LuMnO<sub>3</sub> (lutetium manganite) (Pnma) / r2SCAN+U / volume per atom: 11.0 A^3/atom [experimental value: LuMnO3 (P63cm): volume = 11.96 Å³/atom (293 K, diffraction)]
Zr<sub>4</sub>PtCu (I422) / WC (remark: doubtful: it includes the strain energy of another functional's geometry) / enthalpy of formation: -0.45 eV atom⁻¹